First-principles data

Calculations on Mg₅TeSe₄ in I-4m2 with r2SCAN+rVV10 (remark: without LO-TO splitting) yield a highest zone-center phonon of 327 cm-1.
Calculations on TiW₂Re in F-43m with Meep, on r2SCAN yield a contrast of the mask's dense lines of 90.3 % and a mask's difference in best focus between two pitches of 11.3 nm.
Calculations on amorphous (Zr₀.₉Ti₀.₁)O₂ with r2SCAN+rVV10 (remark: a learned potential made the glass; this method failed its lab check; its conductivities tend to be low) yield a Allen-Feldman thermal conductivity (100 K) of 0.505 W/(m K), a Allen-Feldman thermal conductivity (150 K) of 0.731 W/(m K), a Allen-Feldman thermal conductivity (200 K) of 0.891 W/(m K), a Allen-Feldman thermal conductivity (250 K) of 1.00 W/(m K), a Allen-Feldman thermal conductivity (400 K) of 1.18 W/(m K) and a Allen-Feldman thermal conductivity (500 K) of 1.23 W/(m K).
Calculations on PrGdAg2O4 in P-3m1 with r2SCAN yield a hole mass (in the ab plane) of 2.7 m_e and a hole mass (along c) of 8.0 m_e.
With r2SCAN, we obtain for Sc₂S₃ in R-3c a lattice constant a of 6.460 Å, a lattice constant c of 17.64 Å, a density of 2.909 g/cm³ and a mean distance to the nearest neighbour of 2.558 Å. As measured, Sc2S3 (Fddd) has a density of 2.897 g/cm³ (directly measured density).
With r2SCAN+rVV10, we obtain for amorphous Hf₂₄.₇Sr₁₇.₉O₃₇.₃N₂₀.₁ (remark: a learned potential made the glass) an electronic dielectric constant of 4.44 and a static dielectric constant of 16.4.
With r2SCAN+U, we obtain for CrGeRuO6 in P42nm a magnetic moment of 0.0 μB/atom.
Calculations on 3R graphite (C) (under 4.5 GPa pressure) with r2SCAN+rVV10 yield a volume of 8 Å³/atom. When C (R-3m) at ambient pressure is measured, the volume is 8.74 Å³/atom (diffraction).
With HSE06, we obtain for AgMgRhH6 in F-43m (on the lattice of NaMgRhH6) a calculated band gap of 3.1 eV.
With PBEsol, we obtain for Hf₂WN₃ in Immm (lattice parameters set to Hf₂CrN₃ values) a lowest optical phonon at the zone centre (negative if imaginary) of -93.16 cm⁻¹.
Calculations on the (0001) surface of Sc2O2S in P63/mmc (ending in O over Sc, from the bulk band edges) with r2SCAN yield a surface electron affinity of 3.2 eV.
Calculations on CuSeF in Pmn2₁ with r2SCAN yield a field gradient Vzz (Cu) of 1.32 ×10²¹ V/m², a field gradient's asymmetry (Cu) of 0.95, a quadrupole coupling size (Cu) of 7.02 MHz, a highest NQR line (Cu) of 4.01 MHz, a field gradient Vzz (Se) of -29.6 ×10²¹ V/m² and a field gradient's asymmetry (Se) of 0.48.